Formula	Space group	System	Functional	Remark	Result	measured
intermetallic Sc4Ir2Zn	R-3m	-	r2SCAN meta-GGA	-	modulus of rigidity (G) 35.2 GPa; Young's modulus 96.0 GPa; Poisson's ratio ν 0.36; density ρ 7.87 g/cm³; bulk modulus (K) 118 GPa; universal elastic anisotropy index 0.55	-
lithium vanadium oxide LiVO3	P2_1/c	-	r2SCANh	-	calculated bandgap energy 4.43 eV	LiVO3 (C2/c): band gap 3.1 eV (powder, 295 K, diffuse reflectance)
tungsten nitride WN2	Fd-3m	-	DFT (PBEsol)	-	calculated bandgap energy 0.69 eV	-
intermetallic Y4MgSn4	Pnma	-	r2SCAN meta-GGA	-	N(EF) with SOC 0.51 per eV per atom	-
yttrium magnesium iridium germanide Y2MgIr4Ge3	P-4m2	-	r2SCAN meta-GGA	-	unscreened Drude ħω_p 3.97 eV; minimum Drude plasma frequency over polarization directions 3.56 eV; lowest volume plasmon energy Ep 18.71 eV; solar absorptance αs (opaque) 46 %; visible light transmission (VLT) through a 10 nm film 26 %; width of the photon-energy range with hyperbolic dispersion 0.00 eV	-
barium arsenide Ba3As14	P2_1/c	(010) facet, outermost layer a half-occupied layer of BaAs2, subsurface As, As, As, Ba, As, 2 As, 2 As, As, Ba, As, As, As and BaAs2	r2SCAN+rVV10	-	specific surface energy 0.48 J/m²	-
Sc4HfZr3	Pmn21	-	r2SCAN meta-GGA	-	N(EF) with SOC 1.20 per eV per atom; cohesion energy calculated with SO coupling 4.85 eV/atom	-
Si2C3	C2/m	-	WC	-	calculated min. direct gap 1.540 eV	-
orthorhombic BeSiN2	-	-	OFR2	-	second-order elastic constant C33 513 GPa; second-order elastic constant C44 154 GPa; second-order elastic constant C66 182 GPa	-
TiVO4	Cm	at 600 K	r2SCAN+U	-	cubic anharmonic force as a percentage of the harmonic force at classical thermal displacements 20; % of heat-carrying phonon scattering from 4ph processes 12; coherence contribution to lattice thermal conductivity in percent 13	-
Sc8P3NSe3	R-3m	-	r2SCAN meta-GGA	-	enthalpy of formation -1.67 eV/atom	-
cesium dysprosium yttrium selenide Cs3DyY2Se6	C2/m	-	r2SCAN+rVV10	-	enthalpy of formation -2.04 eV/atom	-
barium strontium ruthenium oxide Ba4SrRu3O12	P6_3mc	-	r2SCAN meta-GGA	-	Ba 5p electron count per atom (filled states) 5.9; occupied Ba 5p band centre relative to the VBM -12.12 eV; Ru 4d electron count per atom (filled states) 5.7; occupied Ru 4d band centre relative to the VBM -4.51 eV; O 2p electron count per atom (filled states) 5.0; occupied O 2p band centre relative to the VBM -3.37 eV	-
manganese palladium arsenide MnPd5As	P4/mmm	-	r2SCAN meta-GGA	metallic, and in good metals electrons carry most of the heat	Pugh's ratio B/G 2.59; longitudinal acoustic velocity 4.90 km s⁻¹; S-wave velocity VS 2.47 km s⁻¹; Debye sound velocity vD 2.77 km s⁻¹; θ_Debye 331 K; glass limit of κ_lat 0.88 W m⁻¹ K⁻¹	-
Li6Hf2Zr5TiNi8In6Pb2	Cm	temperature: 300	r2SCAN meta-GGA	-	lattice thermal conductivity along [001] at 300 K obtained by solving the BTE with r2SCAN force constants 3.59 W m⁻¹ K⁻¹	-
Ba3O2(O2)	Cmcm	-	r2SCAN meta-GGA	-	cell volume per atom 19.1 Å^3/atom	-